{"formula": "CuZn", "sg": "P6_3/mmc", "xc": "DFT-PBEsol", "V/N [Å³/atom]": 12, "measured": "CuZn (Pm-3m): volume = 12.77 Å³/atom (diffraction)"}